Calculated properties

| formula | symmetry | case | measured | theory | result |
|---|---|---|---|---|---|
| CaMgAg5 | I-4m2 | - | - | r2SCAN | volumetric mass density 7.24 g/cm^3; E_compound − E_competing phases 2 meV per atom; cohesive energy Ec 2.79 eV atom⁻¹; density of states at the Fermi level 0.31 per eV per atom |
| cubic C₆CuFr₂IrN₆ | No. 225 | - | - | r2SCAN+rVV10 | compression modulus 49 GPa |
| orthorhombic Ca₂CdP₂ (calcium cadmium phosphide) | No. 36 | - | - | r2SCAN, without spin-orbit coupling, averaged at 300 K | avg. mh* 0.51 m_e |
| orthorhombic sodium manganate(VI) | No. 63 | - | - | r2SCAN+U+rVV10 | calculated band gap Eg 0.20 eV |
| tetragonal Cs₂HgPdBr₆ (cesium mercury palladium bromide) | No. 139 | - | - | r2SCAN+rVV10 | volumetric mass density 5.26 g/cm^3; cohesive energy Ec 2.73 eV atom⁻¹ |
| trigonal K₂PdC₂ (potassium palladium carbide) | No. 164 | - | - | r2SCAN | volumetric mass density 2.91 g/cm^3; E_compound − E_competing phases -44 meV per atom; cohesive energy Ec 4.27 eV atom⁻¹ |
| monoclinic C₃₆F₆LiRb₅ | No. 6 | - | - | r2SCAN+rVV10 | volumetric mass density 2.83 g/cm^3; E_compound − E_competing phases 36 meV per atom; cohesive energy Ec 6.72 eV atom⁻¹ |
| monoclinic HfS₂Se | No. 11 | - | - | HSE06 | calculated band gap Eg 1.67 eV |
| sphalerite (zinc sulphide) | - | - | band gap 3.7 eV (295 K, optical transmission) | PBE0@PBE | calculated band gap Eg 4.15 eV |
| Rb2AgIrBr6 | Fm-3m | - | - | r2SCAN | ΔEf -1.04 eV atom⁻¹ |
| HfPtSi | F-43m | -1.2% biaxial strain in the (001) plane | unstrained HfPtSi (Pnma): volume 15.91 Å³/atom (diffraction) | PBEsol | volume per atom 18.2 A^3/atom |
| HfTiTc | I4mm | - | - | PBEsol | ΔEf -0.31 eV atom⁻¹ |
| spinel magnesium thioaluminate | - | - | - | PBE | direction-averaged hole mass mh (harmonic mean) 0.836 m_e |
| cubic Zr₃Ni₃Bi₄ intermetallic | No. 220 | - | - | r2SCAN | volume per atom 20.2 A^3/atom |
| orthorhombic copper germanium telluride | No. 44 | - | - | r2SCAN, from the optical spectrum | Drude plasma frequency 1.51 eV |
| triclinic scandium zirconate | No. 2 | - | - | r2SCAN | ΔEf -3.78 eV atom⁻¹ |